* AgCd2InS4 [No. 121], interstitial hydrogen (H_{i}): hybrid DFT (HSE06) (+1/0) defect level above the top of the valence band 1.74 eV, (+1/0) defect level below the bottom of the conduction band 0.03 eV
* LuRu [No. 221]: DFT (r2SCAN) cell volume per atom 18.2 A^3/atom; vs lab value: volume 18.45 Å³/atom (diffraction)
* Ba2Pt4Ga3Si [P-4m2]: DFT (r2SCAN) ⟨V_Bader⟩(Ba) 23.6 Å^3, ⟨V_Bader⟩(Pt) 25.0 Å^3, ⟨V_Bader⟩(Ga) 14.8 Å^3, ⟨V_Bader⟩(Si) 15.2 Å^3
* AgF13O8Re4 [No. 5]: r²SCAN+rVV10 distance to the convex hull 0.0 meV atom⁻¹, E_coh 4.77 eV atom⁻¹, calculated density 5.99 g cm⁻³, ΔEf with SOC -2.082 eV atom⁻¹
* IrPtSe4 [No. 10]: r²SCAN+rVV10 N(EF) with SOC 0.26 per eV per atom
* GeHfTa [No. 129], under 7.5 GPa pressure: DFT (PBEsol) density of states N(E) averaged over approximately EF ± 0.2 eV 0.345 states/eV per atom
* Ni [No. 166]: DFT (r2SCAN) d ln μ/d ln V of the magnetic moment μ 0.69, bulk modulus B 212 GPa; vs lab value: Ni (Fm-3m): bulk modulus 187.6 GPa (0 K)
* Fe3Se8 [No. 148]: r²SCAN+rVV10 maximum local moment m_max 1.34 μ_B, spontaneous magnetization 0.00 T, energy by which FM order is favored over the best competing order -9 meV per magnetic atom